First-principles data

We ran PBEsol+DMFT on ZrMnGaC in P-6m2 (at the lattice parameters of TiMnGaC) and found that its largest lasting moment of a d shell in the paramagnet is 0.667 μB, its largest instantaneous moment of a d shell is 1.988 μB and its mass enhancement of the quasiparticles is 1.568.

We ran r²SCAN on Ca5Si2N6 in C2/m and found that its electrons per atom (filled shells, Si 3p) is 1.1, its band centre from the valence band top (filled shells, Si 3p) is -3.69 eV, its electrons per atom (filled shells, N 2p) is 4.7 and its band centre from the valence band top (filled shells, N 2p) is -2.00 eV.

We ran r2SCAN with HSE06 band edges on Sr on Ag's site in LaAg3P2S8 in C2/c (site 8f at 0.15 0.11 0.77, in the growth that favours it most) and found that its formation energy with Fermi level in mid gap is 1.30 eV.

We ran r2SCAN+rVV10 on Sr2ZnAsP in Cmc21 and found that its mean phonon frequency (Sr) is 120 cm-1, its mean phonon frequency (Zn) is 124 cm-1, its mean phonon frequency (As) is 148 cm-1 and its mean phonon frequency (P) is 223 cm-1.

When LiBa2B5O10 in P21/m is calculated with r²SCAN, the mean electron effective mass is 0.84 m_e.

We ran r²SCAN on the high-temperature Ru2Ge3 (1 0 2) surface (Ge-terminated, with Ge and Ge beneath) and found that its work function is 4.66 eV.

When LiCuNpTe3 in Pmma is calculated with r2SCAN+rVV10, the formation energy is -0.85 eV/atom.

We ran r2SCAN with spin–orbit coupling on NaBaP in P-62m and found that its undoped Seebeck coefficient (900 K) is -269 μV/K.

We ran r²SCAN on La4AlInO in I4mm and found that its transverse speed of sound in a polycrystal is 2.088 km/s and its elastic Debye temperature is 223.9 K.

When YF3(001) with a Pd(001) overlayer is calculated with r2SCAN+rVV10 (remark: this method failed a lab check: a work of adhesion's change between two substrates), the work of separation is 0.78 J/m², the work of adhesion (at most twice the metal's surface energy) is 0.78 J/m² and the contact angle is 129 degrees.

We ran r2SCAN+rVV10 on C3H6NNaO4 in P21/c and found that its theoretical layer band gap is 3.91 eV and its theoretical layer least direct gap is 3.93 eV.

When the YRh2GaSi (1 0 0) surface in P4/nmm (film 6.1 angstroms in thickness) is calculated with r²SCAN, the density of states within about 0.2 eV of the Fermi level is 0.415 states/eV per atom.

We ran SevenNet-l3i5 (machine-learned potential) on ZnCd3S4 in P-43m and found that its energy of mixing from ZnS and CdS in the F-43m structure is 8.491 meV/atom.

Measurements on unstrained PbZrO3 (Pbam) find a volume of 14.27 Å³/atom (100 K, diffraction). We ran r²SCAN on PbZrO3 in Pbam ((001) biaxial strain, ε = +3%) and found that its volume is 15.0 Å³/atom.

When LaY2Ni6 in P6/mmm is calculated with r²SCAN, the resistivity times mean free path along worst axis is 27.6 ×10⁻¹⁶ Ω m².

When Ti2PdCu2 in Immm (no spin) is calculated with r²SCAN, the volume is 14.0 Å³/atom.